| composition | unit cell volume [Å³], experimental |
|---|---|
| BiAsO4 (tetragonal, I41/a, 24 atoms per cell) | 301.9 |
| Ca2SiO4 (P21/c, Z = 8, 298 K, diffraction) | 785 |
| Hg3AsS4Cl (hexagonal, P63mc, Z = 2) | 432.9 |
| (NH4)2PdCl6 (K2PtCl6 type, Fm-3m, 68 atoms per cell) | 944.1 |
| RuO2 (P42/mnm, Z = 2) | 62.92 |
| CrInCo2 (Fm-3m, Z = 4, powder diffraction) | 222.5 |
| Pd3Sn (Pm-3m, 4 atoms per cell, single crystal, powder X-ray diffraction) | 62.85 |
| RbUF5 (P21/c, 56 atoms per cell, 295 K, diffraction) | 920.1 |
| NaI (rock salt, Fm-3m, Z = 4) | 271.5 |
| UB12 (face-centered cubic, Fm-3m, 52 atoms per cell) | 418 |
| Ni3Ge (L1_2, Pm-3m, Z = 1) | 45.12 |
| GdOF (rhombohedral, R-3m, hexagonal axes, Z = 6) | 249.7 |
| LaCo5 (P6/mmm, Z = 1) | 89.78 |
| K3Mo2Cl9 (P63/m, 28 atoms per cell, diffraction) | 725.5 |
| K2Au3 (Immm, Z = 2, single crystal, 291 K, single-crystal X-ray diffraction) | 266 |
| AlSe4Cl4 (Pca21, 72 atoms per cell, diffraction) | 2105 |